Simulation summary

tetragonal moly disilicide (MoSi2) (P4/mmm) by PBEsol+DMFT → Sommerfeld coefficient γ 5.367 mJ/(mol K²); vs measured: MoSi2 (I4/mmm): Sommerfeld coefficient = 0.57 mJ/(mol K²) (low-temperature specific heat)
ThCr2Si2-type LaNi₂As₂, -1.5% (001) biaxial strain by PBEsol+DMFT → Sommerfeld coefficient γ 7.690 mJ/(mol K²)
MoP (P-6m2), +3.6% shear strain between [11-20] and [0001] by PBEsol+DMFT → Sommerfeld coefficient γ 1.984 mJ/(mol K²); vs measured: MoP (P-6m2): Sommerfeld coefficient = 2.38 mJ/(mol K²) (from the heat capacity, on a single crystal)
orthorhombic MnFe₃PtNi (Pmm2), under 7.5 GPa pressure by PBEsol+DMFT → Sommerfeld coefficient γ 82.68 mJ/(mol K²)
hexagonal CoMoAs₂ (P6₃/mmc) by PBEsol+DMFT → Sommerfeld coefficient γ 6.380 mJ/(mol K²)
rhombohedral trinickel tetraselenide (Ni3Se4) (R3̄m) by PBEsol+DMFT → Sommerfeld coefficient γ 8.813 mJ/(mol K²)
tetragonal VAu₄ (I4/mmm), +1.5% (001) biaxial strain by PBEsol+DMFT → Sommerfeld coefficient γ 26.355 mJ/(mol K²)
Ta7Ni (Im-3m) by PBEsol+DMFT → Sommerfeld coefficient γ 22.400 mJ/(mol K²)